Task: estimate the r2SCAN+rVV10 result for a Fm3̄m Al(111)/R3̄ CaPdF₆(011̄2) junction (remark: this method failed a lab check: work of separation).
Answer: interfacial work of separation 5.71 J/m2

Q: What does r2SCAN+rVV10 and r2SCAN give for Mo₂SeS₃ (space group #187)?
A: The longitudinal piezoelectric e constant maximised over direction is 0.00 C m⁻², the maximum d33 over all directions is 0.0 pC/N, the highest shear-mode piezoelectric charge coefficient is 0.0 pC/N, the hydrostatic charge coefficient dh (absolute value) is 0.0 pC/N, the longitudinal g_max is 0.1 mV m/N and the max. coupling kt² is 0.0 %.

Q: What does r2SCAN and HSE06 give for Tb3ReO7 (space group Amm2)?
A: The 11 component of the elastic stiffness tensor in Voigt notation is 287 GPa, the 12 component of the elastic stiffness tensor in Voigt notation is 129 GPa, the 13 component of the elastic stiffness tensor in Voigt notation is 78.7 GPa, the 22 component of the elastic stiffness tensor in Voigt notation is 314 GPa, the 23 component of the elastic stiffness tensor in Voigt notation is 109 GPa and the 33 component of the elastic stiffness tensor in Voigt notation is 161 GPa.

Task: estimate the DFT-r2SCAN result for CaHoCuS3 (space group Cmcm).
Answer: hole effective mass along a 0.92 m₀, hole effective mass along c 0.99 m₀ and effective hole mass parallel to b 2.8 m₀

Task: estimate the DFT-r2SCAN result for SrGe₂ (space group #166).
Answer: volume-normalized absorption cross section of a small nanosphere in water (400–700 nm) 8.3 μm²/μm³ and volume-normalized absorption cross section of a small nanosphere in water (700–1350 nm) 1.9 μm²/μm³

Task: estimate the DFT-r2SCAN result for CsAcF₄ (space group #123).
Answer: bulk modulus B 51 GPa

Task: estimate the DFT-HSE06 result for RbCuHfTe3 (space group P21/m).
Answer: calculated bandgap 0.7 eV

Task: estimate the r2SCAN + spin-orbit coupling result for conduction-band electrons in zinc blende GaAs (space group #216).
Answer: S (300 K, doping 1e+18 cm⁻³) -138 μV K⁻¹, S (300 K, doping 1e+19 cm⁻³) -44 μV K⁻¹ and S (300 K, doping 1e+20 cm⁻³) -76 μV K⁻¹

Q: What does DFT-r2SCAN give for ScMgGaSn (space group #47)?
A: The real permittivity ε′ at 633 nm is -8.9 and the absorptive part ε2 of the complex permittivity for 633 nm light is 25.

Task: estimate the r2SCAN+rVV10 result for LaMg₃As₃ (space group #148).
Answer: electric field gradient Vzz at La -1.51 ×10²¹ V/m², asymmetry parameter of the electric field gradient at La 0.00, La NQCC (absolute value) 7.53 MHz, highest nuclear quadrupole resonance frequency of lanthanum 1.61 MHz, electric field gradient Vzz at Mg -0.59 ×10²¹ V/m² and asymmetry parameter of the electric field gradient at Mg 0.58

Task: estimate the r2SCAN+rVV10 result for ScZrTe₃ (space group #12).
Answer: plasma frequency ωp 3.03 eV, Fermi velocity vF (rms) 4.54 ×10⁵ m/s, ρλ 25.2 ×10⁻¹⁶ Ω m², minimum plasma frequency 2.21 eV, maximum Drude plasma frequency 3.49 eV and ρλ product along the best axis 18.5 ×10⁻¹⁶ Ω m²

Q: What does DFT-r2SCAN give for Ag3RhF6 (space group Fmmm)?
A: The energy separation ΔE to the next valence band is 0.10 eV.

Task: estimate the DFT-r2SCAN result for RaSbO₂Br (space group #63).
Answer: minimum antimony–oxygen bond distance d_min 2.09 Å, minimum radium–oxygen bond distance d_min 2.82 Å and minimum radium–bromine bond distance d_min 3.36 Å

Task: estimate the PET-OMAD-S (machine-learned potential) result for HfTiSn₂C₄ (space group #156) ((112̄0) biaxial strain, ε = -2%).
Answer: mean atomic volume 15 Å³ per atom

Q: What does DFT-r2SCAN give for CaMg11Al (space group C2/m)?
A: The shear modulus is 26.8 GPa, the E is 65.4 GPa, the Poisson ratio (ν) is 0.22, the ρ_calc is 1.81 g cm⁻³, the bulk modulus is 39.2 GPa and the universal anisotropy index A^U is 0.14.

Task: estimate the r2SCAN+rVV10 result for AgAuSb₄ (space group #10).
Answer: density of states at the Fermi level 0.42 per eV per atom

Task: estimate the r2SCAN+rVV10 result for C₂₂H₂₀Ag₂F₆N₄O₆S₂ (space group #2).
Answer: ∂Eg/∂p -77.5 meV/GPa, calculated ∂Eg/∂(ln V) 1.17 eV, calculated direct-gap volume deformation potential aV 1.10 eV and bulk modulus 15.1 GPa

Task: estimate the LMBJ result for Mg₃In₂O₆ (space group #160).
Answer: electron effective mass m* 0.55 m₀

Q: What does r2SCAN shifted to the HSE06 gap + spin-orbit coupling give for LaSAt (space group #166)?
A: The refractive index at 589 nm (E ⊥ c) is 2.49 and the index of refraction along c at a wavelength of 589 nm is 2.45.

Q: What does OFR2 give for Sc₅SbP₄ (space group #71)?
A: The mean density of states in a window of roughly ±0.2 eV centred on EF is 0.146 states/eV per atom.

Task: estimate the r2SCAN+rVV10 shifted to the HSE06 gap result for Rb₂KInBr₄ (space group #10).
Answer: refractive index in the long-wavelength limit 1.78, ε_inf 3.17, n(589 nm) 1.83, Δn(λ → ∞) 0.008, Δn at 589 nm 0.007 and Abbe number 19

Task: estimate the dielectric-dependent PBE0 result for amorphous Y₀.₈Ti₀.₂O₁.₆ on an InAlAs₂ substrate (remark: a learned potential made the glass; this method failed its lab check).
Answer: calculated gate dielectric bandgap 5.508 eV

Task: estimate the r2SCAN+U result for RaCr(PO4)2 (space group C2/m).
Answer: electron effective mass m* 1.30 m₀

Q: What does r2SCAN with hybrid band edges give for amorphous Sc₀.₉Ti₀.₁O₁.₅₅ on a 4H-SiC substrate (remark: a learned potential made the glass)?
A: The valence band offset (barrier for holes from the semiconductor into the insulator) is 2.221 eV.

Q: What does DFT-r2SCAN give for CaRh₂Zn₂B (space group #123)?
A: The unscreened Drude plasma frequency ħω_p is 4.12 eV, the smallest principal Drude plasma energy ħω_p is 4.03 eV, the first (lowest) plasmon energy is 14.17 eV, the Q_LSP (−ε′/ε″) at 633 nm is 0.02, the solar absorptance of an opaque sample is 49 % and the light transmittance τv of a 10 nm layer is 36 %.

Q: What does r2SCAN + spin-orbit coupling give for RbTlO (space group C2/m)?
A: The spin-orbit-induced spin splitting in the valence band is 0.00 meV, the α (VB spin splitting) is 0.00 eV Å, the SOC-induced conduction-band spin splitting is 0.00 meV and the k-linear conduction-band spin-splitting coefficient is 0.00 eV Å.

Q: What does DFT-r2SCAN give for Mg₇Al₂₂O₄₀ (space group #8) (remark: signs depend on the cell's orientation)?
A: The piezoelectric tensor component e11 is -0.08 C m⁻², the piezoelectric tensor component e12 is 0.05 C m⁻², the piezoelectric tensor component e13 is -0.07 C m⁻², the piezoelectric tensor component e15 is -0.02 C m⁻², the piezoelectric tensor component e24 is 0.01 C m⁻² and the piezoelectric tensor component e26 is 0.06 C m⁻².

Q: What does DFT-r2SCAN give for Mg₄IrPt₂ (space group #166)?
A: The interband ε2 at 3 eV is 8.4 and the interband ε2 at 5 eV is 4.5.

Q: What does DFT-r2SCAN give for NaIF₄ (space group #140)?
A: The energy above the ground-state hull is 36 meV/atom, the atomization energy per atom is 2.93 eV per atom, the ρ_calc is 3.98 g cm⁻³ and the formation energy per atom including spin-orbit coupling is -1.961 eV per atom.

Q: What does DFT-r2SCAN give for Mg4HfPd15 (space group P4/mmm)?
A: The density of states at the Fermi level is 0.79 per eV per atom.

Task: estimate the DFT-r2SCAN result for Pd₂Si (space group #62).
Answer: unscreened plasma frequency 4.3 eV, rms electron speed at EF 0.73 ×10⁶ m/s, ω_log 12 meV, ħω̄_2 19 meV, product λ⟨ω²⟩ of electron-phonon coupling strength and mean-square phonon energy 110 meV² and phonon energy at which the cumulative electron-phonon coupling λ(ω) reaches half its total 11 meV
As measured, Pd2Si (P-62m) has a plasma energy of 2.8 eV (Drude fit to optical constants).

Q: What does DFT-r2SCAN give for Y2NiSn2 (space group C2/m)?
A: The 11 component of the elastic stiffness tensor in Voigt notation is 152 GPa, the 12 component of the elastic stiffness tensor in Voigt notation is 50.8 GPa, the 13 component of the elastic stiffness tensor in Voigt notation is 42.2 GPa, the 22 component of the elastic stiffness tensor in Voigt notation is 138 GPa, the 23 component of the elastic stiffness tensor in Voigt notation is 74.5 GPa and the 33 component of the elastic stiffness tensor in Voigt notation is 133 GPa.